Task: estimate the PBE0@PBE result for MgZnTe2 (R3m).
Answer: calculated direct band gap 2.898 eV

Task: estimate the MS2 result for c-boron arsenide.
Answer: cell volume per atom 13.6 Å3/atom
Experimentally, it has a volume of 13.63 Å³/atom (diffraction).

Q: What does a learned potential give for Ba2SrSi (Pnma)?
A: The ΔE from this crystal to the lowest-energy alternative found by structure search (both optimized with a machine-learned interatomic potential) is -13 meV per atom.

Q: What does r²SCAN give for ZnGeSiO5 (C2/c)?
A: The conduction-band effective mass is 0.36 m_e.

Task: estimate the HSE result for tetragonal LuAgTe2 (P-421m).
Answer: calculated band gap 1.44 eV

Task: estimate the r²SCAN result for orthorhombic Re2MoB (Cmcm).
Answer: magnetization M 0.00 μB per atom

Q: What does GGA-PBEsol give for tetragonal niobium phosphide (NbP) (I41md) ([110] axis strained uniaxially by -3%)?
A: The softest optical mode frequency at q = 0 (negative if unstable) is 187.1 cm⁻¹.

Q: What does r²SCAN give for orthorhombic RhK2O3 (Cmcm)?
A: The ρ is 3.84 g cm⁻³, the energy above the lowest-energy combination of other phases is 113 meV per atom, the atomization energy per atom is 3.79 eV/atom and the DOS at EF is 0.52 per eV per atom.